{"compound": "AgO", "space_group": "P42/mmc", "method": "r2SCAN", "theoretical density [g/cm³]": 7.08, "energy above the lowest-energy combination of other phases [meV per atom]": -34, "crystal binding energy relative to isolated atoms [eV/atom]": 3.01, "total DOS at the Fermi energy [per eV per atom]": 0.42, "experiment": "AgO (P21/c): density 7.44 g/cm³ (298 K)"}
{"compound": "AlBNAs", "space_group": "R3m, rhombohedral", "system": "under uniaxial strain of -1% in the [0001] direction", "method": "PBEsol", "c33 [GPa]": 363.2, "c44 [GPa]": 72.12, "elastic strain energy [meV per atom]": 1.332, "uniaxial normal stress (compression negative) [GPa]": -3.457, "Poisson's ratio νH in the Hill approximation": 0.228, "polycrystalline longitudinal sound velocity [km s⁻¹]": 8.312}
{"compound": "Mg5S3Cl4", "space_group": "C2/m, monoclinic", "method": "r2SCAN", "theoretical density [g/cm³]": 2.43, "energy above the lowest-energy combination of other phases [meV per atom]": 34, "crystal binding energy relative to isolated atoms [eV/atom]": 3.77}
{"compound": "WLiF5", "space_group": "P4/n, tetragonal", "method": "r2SCAN", "formation enthalpy [eV/atom]": -2.77}
{"compound": "Al4PtNi3", "space_group": "P4/mmm, tetragonal", "method": "r2SCAN", "magnetization M [Bohr magnetons per atom]": 0.00}
{"compound": "Na2AgSn", "space_group": "F-43m", "method": "r2SCAN", "formation enthalpy [eV/atom]": -0.16}
{"compound": "NiAs-type BiRh", "method": "r2SCAN", "vF (rms) [10⁵ m/s]": 7.40, "middle plasma frequency divided by the lowest": 1.2}
{"compound": "ZnO", "space_group": "F-43m", "system": "+2% biaxial strain in the (001) plane, other dimensions held", "method": "PBEsol", "directional harmonic mean hole mass ⟨1/mh*⟩⁻¹ [m_e]": 0.305, "elastic strain energy [meV per atom]": 6.895, "mean in-plane normal stress in the tension-positive convention [GPa]": 5.682, "experiment": "unstrained ZnO (wurtzite, P63mc): hole mass 0.59 m_e"}
{"compound": "InAs", "space_group": "Pa-3, cubic", "method": "PET-OMat-S+D3(BJ) (machine-learned potential)", "cell volume per atom [Å^3/atom]": 25.8, "experiment": "InAs (F-43m): volume 27.79 Å³/atom (diffraction)"}
{"compound": "In3Au2CuHf3", "space_group": "I-4m2, tetragonal", "method": "r2SCAN", "formation enthalpy [eV/atom]": -0.41}
{"compound": "Bi2TeSe", "space_group": "P3m1", "method": "r2SCAN", "calculated VBM–CBM gap [eV]": 0.17}
{"compound": "Hf3Fe4Ge4", "space_group": "Immm", "method": "LDA", "theoretical density [g/cm³]": 11.30, "total DOS at the Fermi energy [per eV per atom]": 0.82}
{"compound": "Nd2Ru3Si3", "space_group": "P4/nmm", "method": "r2SCAN", "theoretical density [g/cm³]": 7.59, "energy above the lowest-energy combination of other phases [meV per atom]": 1, "total DOS at the Fermi energy [per eV per atom]": 0.56}
{"compound": "Ni(OH)2", "space_group": "P-3m1", "method": "r2SCAN", "calculated VBM–CBM gap [eV]": 2.90, "experiment": "optical gap 3.7 eV (approximate, p-type, discharged electrode material, optical absorption)"}
{"compound": "InSc2N3", "space_group": "I4/mmm, tetragonal", "system": "under uniaxial strain of -2.4% in the [001] direction", "method": "PBEsol", "calculated VBM–CBM gap [eV]": 0.49}
{"compound": "Li3Bi", "space_group": "R3m", "method": "r2SCAN", "calculated VBM–CBM gap [eV]": 0.92, "experiment": "Li3Bi (Fm-3m): band gap 0.7 eV (thermal gap)"}
{"compound": "BiTlSe2", "space_group": "R-3m, rhombohedral", "method": "r2SCAN+rVV10", "cell volume per atom [Å^3/atom]": 30.0}
{"compound": "LiGe2As3", "space_group": "Cc, monoclinic", "system": "temperature: 300, grain: 50", "method": "r2SCAN", "LTC in the direction of easiest heat flow at room temperature from the phonon Boltzmann equation at the r2SCAN level [W/mK]": 9.96, "κL (avg., isotopically pure, 300 K, r2SCAN-BTE) [W/mK]": 8.95, "four-phonon scattering fraction for heat-carrying modes at room temperature from the Boltzmann transport equation with r2SCAN [%]": 10, "phonon mean free path at 50% cumulative lattice thermal conductivity at room temperature (BTE, r2SCAN) [nm]": 137.7, "phononic thermal conductivity κph parallel to the crystallographic a axis at room temperature from the BTE at the r2SCAN level [W/mK]": 9.53, "b-axis lattice thermal conductivity at room temperature from the Boltzmann transport equation with r2SCAN [W/mK]": 7.84}
{"compound": "ThB6", "space_group": "Pm-3m", "method": "PBEsol", "λ⟨ω²⟩ [meV²]": 1120, "ω_log [meV]": 28.8}
{"compound": "Na2NiO2", "space_group": "Cmc21", "method": "PBE", "calculated direct band gap [eV]": 1.139}
{"compound": "otavite (CdCO3)", "space_group": "R-3c, rhombohedral", "method": "PBEsol", "c33 [GPa]": 101.7, "c44 [GPa]": 34.94, "Poisson's ratio νH in the Hill approximation": 0.347, "polycrystalline longitudinal sound velocity [km s⁻¹]": 5.485, "polycrystalline shear wave velocity [km s⁻¹]": 2.652, "Debye temperature derived from elastic moduli [K]": 393.3}
{"compound": "YLaO3", "space_group": "P3m1, trigonal", "method": "PBE0@PBE", "calculated direct band gap [eV]": 6.985}
{"compound": "MnSnH3", "space_group": "Cmcm", "system": "sheet, 1 layer", "method": "LDA", "cleaving energy [J m⁻²]": 0.34}
{"compound": "La2Ir2I", "space_group": "P-6m2", "method": "r2SCAN", "theoretical density [g/cm³]": 9.03, "crystal binding energy relative to isolated atoms [eV/atom]": 5.80, "total DOS at the Fermi energy [per eV per atom]": 0.76}